Simulation summary

At the DFT-PBEsol level, Pu3Sn in No. 99 shows a mean atomic volume of 23.5 Å^3/atom.

At the DFT-HSE06 level, Hf3ZrO in Pm-3m shows a mean atomic volume of 18.5 Å^3/atom.

At the HISS level, ScNb2Mg in No. 123 shows a mean atomic volume of 19.6 Å^3/atom.

According to DFT-r2SCAN, Zr5Al3C2 in No. 59 has a mean atomic volume of 17.3 Å^3/atom.

According to DFT-PBEsol, ZnBiAsO5 in P-1 has a mean atomic volume of 13.3 Å^3/atom.

According to DFT-r2SCAN, Cs2SrNpO6 in Fm-3m has a mean atomic volume of 18.5 Å^3/atom.

At the PET-MAD-S 1.6 (machine-learned potential) level, MgCd2SSe2 in No. 71 shows a mean atomic volume of 21.3 Å^3/atom.

According to r2SCAN+rVV10, LaMn2 in No. 227 (remark: not the ground state) has a mean atomic volume of 20.9 Å^3/atom.

According to OFR2, KTmO2 in R-3m has a mean atomic volume of 15.3 Å^3/atom.

At the DFT (LDA) level, K2PtS2 in No. 71 shows a mean atomic volume of 22.4 Å^3/atom. Experimentally, it has a volume of 23.82 Å³/atom (diffraction).

According to EAM (force field), Fe2Ni3Cu in No. 123 has a mean atomic volume of 11.4 Å^3/atom.

At the rev-vdW-DF2 level, Na2ZnGe2S6 in Cc shows a mean atomic volume of 23.1 Å^3/atom. Experimentally, it has a volume of 22.68 Å³/atom (293 K, diffraction).

At the DFT-r2SCAN level, Sr2Au2InAg in P1 shows a mean atomic volume of 25.9 Å^3/atom.

At the DFT-r2SCAN level, gallium orthotantalate in No. 65 (+2% uniaxial strain along [010]) shows a mean atomic volume of 11.1 Å^3/atom.

At the DFT-r2SCAN level, SrCdTi2O6 in No. 15 shows a mean atomic volume of 15.2 Å^3/atom.

At the DFT-r2SCAN level, platinum disulphide in No. 62 shows a mean atomic volume of 18.6 Å^3/atom. In the lab, PtS2 (P-3m1) shows a volume of 18.26 Å³/atom (diffraction).

At the r2SCAN+rVV10 level, Hg5TeSe4 in I-4 shows a mean atomic volume of 30.1 Å^3/atom.

According to r2SCAN+rVV10, TiZnAl2 in P4/mmm has a mean atomic volume of 14.9 Å^3/atom.

According to DFT-r2SCAN, NbV5Sn2 in No. 115 has a mean atomic volume of 16.2 Å^3/atom.

According to r2SCAN+D3, Ba6Ge25 in No. 213 has a mean atomic volume of 24.8 Å^3/atom.

At the DFT-PBEsol level, MgHfB4 in No. 191 shows a mean atomic volume of 9.7 Å^3/atom.

At the MEAM (force field) level, Ti5Ni3 in No. 123 shows a mean atomic volume of 14.2 Å^3/atom.

At the DFT-r2SCAN level, BeCdZn2Te4 in No. 160 shows a mean atomic volume of 28.7 Å^3/atom.

At the DFT-r2SCAN level, Zr3Al4C6 in No. 166 shows a mean atomic volume of 12.2 Å^3/atom. As measured, Zr3Al4C6 (R3m) has a volume of 11.97 Å³/atom (diffraction).

According to HISS, CsKPtTe2 in No. 44 has a mean atomic volume of 36.0 Å^3/atom.

At the r2SCAN+rVV10 level, ZrHSeBr in No. 160 shows a mean atomic volume of 19.1 Å^3/atom.

According to DFT-r2SCAN, CaCoRuP2 in I-4m2 has a mean atomic volume of 16.0 Å^3/atom.

At the DFT-PBEsol level, Fe3CoPd2 in No. 10 shows a mean atomic volume of 12.5 Å^3/atom.

At the HSE06+D3 level, Ga2SeS in No. 186 shows a mean atomic volume of 23.6 Å^3/atom.

At the DFT-r2SCAN level, MgCu4P2 in No. 136 (-2.4% biaxial strain in the (001) plane) shows a mean atomic volume of 13.2 Å^3/atom.

At the PET-OMat-S+D3(BJ) (machine-learned potential) level, Al4C2SSe in No. 82 shows a mean atomic volume of 15.7 Å^3/atom.

At the DFT-r2SCAN level, Ir2Ag3 in No. 166 shows a mean atomic volume of 15.8 Å^3/atom.